- SrGeO3 (Pm-3m): r²SCAN V/N 11 Å^3/atom [experiment: SrGeO3 (C2/c): volume = 15.91 Å³/atom (293 K, diffraction)]